Calculated properties

| Formula | Space group | Case | measured | Method | Remark | Result |
|---|---|---|---|---|---|---|
| Cr₂CdTe₃ (101) | I4̄m2, tetragonal | - | - | r²SCAN+rVV10 | - | surface energy σ 0.37 J m⁻² |
| Zn₄MoZr | F4̄3m, cubic | - | - | r²SCAN | - | real part of the dielectric function at 633 nm 7.4; optical dielectric constant (imaginary part, 633 nm) 24 |
| CoCuGeS₄ | Imma, orthorhombic | - | - | r²SCAN | - | Cu 3d orbital occupancy per atom 9.7; occupied Cu 3d band centre relative to the VBM -2.20 eV; Co 3d orbital occupancy per atom 7.7; occupied Co 3d band centre relative to the VBM -2.05 eV; Ge 4s orbital occupancy per atom 1.3; occupied Ge 4s band centre relative to the VBM -9.63 eV |
| cubic perovskite strontium ferrate(IV) | - | - | saturation moment per atom = 0.7 μB (in a saturating field, 4 K, pulsed-field magnetization along [111]) | WC | - | magnetic moment 0.70 μB/atom |
| ZnCdSe (Zn content 18.75%)/Hg₀.₄₃₇₅Cd₀.₅Mg₀.₀₆₂₅Se grown on Zn₀.₁₂₅Cd₀.₈₇₅Se(001) | - | - | - | HSE06+SOC | - | conduction band offset Ec(Hg₀.₄₃₇₅Cd₀.₅Mg₀.₀₆₂₅Se) − Ec(Zn₀.₁₈₇₅Cd₀.₈₁₂₅Se) -0.544 eV; valence band offset Ev(Zn₀.₁₈₇₅Cd₀.₈₁₂₅Se) − Ev(Hg₀.₄₃₇₅Cd₀.₅Mg₀.₀₆₂₅Se) -0.233 eV; calculated energy gap of Zn₀.₁₈₇₅Cd₀.₈₁₂₅Se 1.48 eV; calculated energy gap of Hg₀.₄₃₇₅Cd₀.₅Mg₀.₀₆₂₅Se 0.701 eV |
| Hf4C3N | Cmmm | - | - | rMS-RPBEl | - | mean atomic volume 12.2 Å³ per atom |
| YLaAsS | R3m, rhombohedral | - | - | r²SCAN+rVV10 | - | nearest-neighbour bond length d(Y–S) 2.85 Å; nearest-neighbour bond length d(Y–As) 2.87 Å; nearest-neighbour bond length d(La–S) 2.99 Å |
| Mn₂TlCs₃Br₈ | P3̄m1, trigonal | - | - | r²SCAN+U+rVV10 shifted to the HSE06 gap | - | direct absorption edge (α = 1 μm⁻¹) 4.55 eV; calculated offset of the absorption onset above the band gap 0.08 eV; direct absorption edge (α = 10 μm⁻¹) 4.56 eV; direct absorption coefficient at 589 nm 0.00 per μm; photovoltaic efficiency limit of a 0.5 μm film from direct optical transitions 0.0 % |
| Pt₃Si in contact with AlN(0001) | - | - | - | r²SCAN | - | interface energy 1.37 J m⁻² |
| orthorhombic YF₃(101) on monoclinic GeS₂(001) | - | - | - | r²SCAN+rVV10 | - | work of interfacial separation 0.25 J m⁻²; closest atomic contact across the interface 2.72 Å; interfacial dipole 0.16 eV |
| TbCsS₂ (0001) | R3̄m, rhombohedral | top layer a half-occupied layer of Cs, then S | - | r²SCAN+rVV10 | - | shift of the outer Cs atoms toward the vacuum, relative to the slab midplane -0.33 Å |
| NiCo₂Zr₂YSb₃ | Imm2, orthorhombic | - | - | r²SCAN | - | r2SCAN Boltzmann-transport lattice thermal conductivity κl along the best-conducting direction at 300 K 12.41 W m-1 K-1 |
| Ir₂RuCr | P4/mmm, tetragonal | - | - | r²SCAN | - | Ru NQCC (absolute value) 20.3 MHz; highest Ru NQR frequency 6.08 MHz |
| Mg2NiO3 | P-3m1 | - | - | HSE | - | calculated smallest direct band-gap energy Eg,dir 5.36 eV |
| Y₂CaSi₃O₁₀ | P1̄, triclinic | - | - | r²SCAN | - | bulk modulus divided by modulus of rigidity 2.10; longitudinal sound velocity 6.40 km s⁻¹; shear sound velocity 3.46 km s⁻¹; mean sound speed 3.86 km s⁻¹; Debye temperature θD 495 K; minimum lattice thermal conductivity 1.4 W m-1 K-1 |
| C₈H₈K₂O₈Zn | C2/c, monoclinic | - | - | r²SCAN+rVV10 | - | hydrostatic pressure coefficient of the energy gap 17.3 meV/GPa; calculated bandgap volume deformation potential αV -0.43 eV; calculated volume deformation potential of the minimum direct band gap -0.36 eV; incompressibility K 24.8 GPa |
| Ga₂Se₂S | Cc, monoclinic | - | - | r²SCAN | - | electric field gradient (EFG) Vzz at sulfur nuclei -11.0 ×10²¹ V/m²; ηQ(S) 0.09; S NQCC (absolute value) 18.5 MHz; highest S NQR frequency 9.28 MHz |
| ZnSc₂La | P4/mmm, tetragonal | - | - | r²SCAN | metallic, and in good metals electrons carry most of the heat | bulk modulus divided by modulus of rigidity 1.33; longitudinal sound velocity 4.48 km s⁻¹; shear sound velocity 2.74 km s⁻¹; mean sound speed 3.03 km s⁻¹; Debye temperature θD 311 K; minimum lattice thermal conductivity 0.66 W m-1 K-1 |
| Ba₂B₄Se₁₃ | P2₁/c, monoclinic | I substituting for Se (ISe), 4e (0.46, 0.23, 0.94), under optimal growth conditions for forming this defect | - | r²SCAN with HSE06 band edges | - | defect formation energy of the +1 charge state for EF at the valence band edge 0.99 eV; defect formation energy of the 0 charge state for EF at the valence band edge 1.77 eV; defect formation energy of the -1 charge state for EF at the valence band edge 2.74 eV |
| Ag₅NaBr₆ | C2/m, monoclinic | - | - | HSE | - | calculated smallest direct band-gap energy Eg,dir 2.43 eV; calculated E_gap with SO coupling 2.33 eV |
| T2-Nb₅SiB₂ | - | - | - | r²SCAN | - | ρλ product along the least favorable axis 23.0 ×10⁻¹⁶ Ω m² |
| AuNiCa | Imma, orthorhombic | - | - | r²SCAN | - | Im ε_inter at ħω = 3 eV 8.1; Im ε_inter at ħω = 5 eV 3.3 |
| Nb₂MnSr₃O₉ | P3̄m1, trigonal | - | - | r²SCAN+U | - | average Bader volume of Sr 16.8 Å^3; average Bader volume of Mn 8.8 Å^3; average Bader volume of Nb 8.7 Å^3; average Bader volume of O 13.6 Å^3 |
| CuCr2O4H | P-6m2 | - | - | r²SCAN+U | - | Bader partial charge averaged over Cu sites 0.60 e; Bader partial charge averaged over Cr sites 1.86 e; Bader partial charge averaged over O sites -1.24 e; Bader partial charge averaged over H sites 0.65 e |